Calculated properties

[r2SCAN] Rb4AuBr2Cl (P2/m) (remark: without LO-TO splitting): top zone-centre optical mode = 110 cm^-1
[vdW-DF-cx] PtP2O2 (R-3m): theoretical VBM–CBM gap = 0.00 eV
[mBEEF] SnNb2GaSb2 (P-4m2): theoretical VBM–CBM gap = 0.00 eV
[r2SCAN+rVV10] NiCu2GeP4 (I-4): magnetization M = 0.00 μB/atom
[r2SCAN] Zr10Bi7 (P-31m) (remark: metallic, and in good metals electrons carry most of the heat): Pugh ratio (K/G) = 2.39, compressional wave velocity = 4.07 km s⁻¹, transverse wave speed cT = 2.11 km s⁻¹, average sound speed v_avg = 2.36 km s⁻¹, Debye temperature TD = 244 K, amorphous limit of the lattice thermal conductivity = 0.56 W/mK
[r2SCAN] Ca2MgAg (P4/mmm): real permittivity ε′ at 633 nm = -7.6, Im(ε) at 633 nm = 7.2
[r2SCAN+rVV10] glassy B0.6N0.4 (2.316 g/cm3) (remark: a learned potential made the glass): electronic dielectric constant εel = 6.10, total static dielectric constant = 8.96
[r2SCAN] Ca3Zn3Ga2 (Cmcm): reflection dip wavelength λ_dip = 410 nm, dip reflectance = 48 %
[r2SCAN] Cu2ZnSiS2Se2 (Fmm2), -3% equibiaxial strain in (001), other strain components zero: lowest ω_opt(Γ) (< 0 if imaginary) = 67.46 cm^-1
[r2SCAN] Eu3Cu2Zn2P4 (P-3m1) (remark: metallic, and in good metals electrons carry most of the heat): Pugh ratio (K/G) = 1.47, compressional wave velocity = 4.73 km s⁻¹, transverse wave speed cT = 2.82 km s⁻¹, average sound speed v_avg = 3.12 km s⁻¹, Debye temperature TD = 345 K, amorphous limit of the lattice thermal conductivity = 0.80 W/mK
[HSE06] CaTiO3 (R-3c): volume = 11.1 Å^3/atom; vs expt.: CaTiO3 (Pnma): volume 11.17 Å³/atom (298 K, diffraction)
[r2SCAN] amorphous La48Hf25Al17Mg10 oxynitride with 29% N (remark: a learned potential made the glass): static relative permittivity εr = 21.658
[PBEsol] EuNiGa6 (P4/mmm) (remark: doubtful): spin polarization near the Fermi level = 35.27 %
[r2SCAN+SOC] CuAlTeSe (Cc), mobile holes (h⁺): Seebeck coefficient (1e+18 cm⁻³ doping, 300 K) = 432 uV/K, Seebeck coefficient (1e+19 cm⁻³ doping, 300 K) = 247 uV/K, Seebeck coefficient (1e+20 cm⁻³ doping, 300 K) = 119 uV/K, Seebeck coefficient (1e+21 cm⁻³ doping, 300 K) = 62 uV/K
[r2SCAN] ScRuNiGe2 (I-4m2): DOS within ~0.2 eV of EF = 0.459 states/eV per atom
[r2SCAN+rVV10] PtSnBi3 (C2/m): Fermi-level density of states g(EF) in the presence of SOC = 0.37 per eV per atom
[r2SCAN+rVV10] cubic carbon(111)/titanium dioxide (110) [P4_2/mnm]: minimum distance across the interface d_min = 1.39 angstrom
[r2SCAN] CO2 (C2), (001) in-plane biaxial strain of -2%: volume = 8.9 Å^3/atom; vs expt.: unstrained CO2 (Pa-3): volume 14.82 Å³/atom (150 K, diffraction)
[r2SCAN+rVV10] SrMg2Sb2(10-11) (P-3m1), Mg-terminated, with Sb beneath: perpendicular relaxation of the outermost magnesium atoms away from the slab's central plane = -0.39 angstrom
[r2SCAN] Sr3EuRhO6 (R-3c): n(Eu 5d) per atom summed over filled states = 1.3, centroid of the occupied Eu 5d PDOS (E_VBM = 0) = -3.35 eV, n(Eu 4f) per atom summed over filled states = 6.3, centroid of the occupied Eu 4f PDOS (E_VBM = 0) = -0.86 eV, n(Rh 4d) per atom summed over filled states = 7.3, centroid of the occupied Rh 4d PDOS (E_VBM = 0) = -2.61 eV
[r2SCAN] IrCo4Ni3 (P3m1): elastic stiffness coefficient c13 = 120.6 GPa, elastic stiffness coefficient c33 = 401.6 GPa, elastic stiffness coefficient c44 = 81.60 GPa, largest single-site spin moment (m_max) = 1.967 μ_B, Poisson's ratio (Hill) = 0.297, vL (polycrystal) = 5.770 km s⁻¹
[HSE06] PtTe2Se2 (C2/m): theoretical Eg^SOC = 0.00 eV
[r2SCAN] WAl (P4/nmm): Fermi-level density of states g(EF) in the presence of SOC = 0.44 per eV per atom, atomisation energy per atom including spin-orbit effects = 5.70 eV per atom
[r2SCAN] In2S3 (Cc), -1.5% [010] uniaxial strain: volume = 26.3 Å^3/atom; vs expt.: unstrained In2S3 (R-3c): volume 21.83 Å³/atom (diffraction)